r2SCAN+U gives monoclinic Ba<sub>2</sub>Mn(AsO<sub>4</sub>)<sub>2</sub> in P2<sub>1</sub>/c a bulk modulus of 61 GPa.
Experimentally, Bi2SiO5 (monoclinic ferroelectric, Cc) has a bulk modulus of 69 GPa (300 K, high-pressure synchrotron powder XRD). r2SCAN+rVV10 gives Bi2SiO5 in Cmc21 a bulk modulus of 87 GPa.
DFT (r2SCAN) predicts that monoclinic K<sub>2</sub>LiVO<sub>4</sub> in C2/m has a bulk modulus of 41 GPa.
DFT (r2SCAN) predicts that orthorhombic YNi<sub>4</sub>Cu in Cmmm has a bulk modulus of 155 GPa.
r2SCAN+rVV10 gives monoclinic Rb<sub>2</sub>ZnI<sub>4</sub> in P2<sub>1</sub>/m a bulk modulus of 12 GPa.
DFT (r2SCAN) predicts that tetragonal HfZrPd<sub>4</sub>Zn<sub>2</sub> in P4/mmm has a bulk modulus of 160 GPa.
DFT (r2SCAN) predicts that orthorhombic Mn<sub>2</sub>CoSn in Imm2 has a bulk modulus of 101 GPa.
DFT (r2SCAN) gives triclinic MgAg<sub>7</sub>Zn<sub>4</sub> in P-1 a bulk modulus of 97 GPa.
DFT-PBEsol gives CsCl-type ScZn a bulk modulus of 83 GPa.
r2SCAN+rVV10 predicts that Zn5Te4S in Imm2 has a bulk modulus of 56 GPa.
DFT-PBEsol gives hexagonal ordered Ba<sub>0.5</sub>Sr<sub>0.5</sub>Zn<sub>2</sub> in P6/mmm a bulk modulus of 37 GPa.
DFT (r2SCAN) predicts that CaBPO5 in P3121 has a bulk modulus of 107 GPa.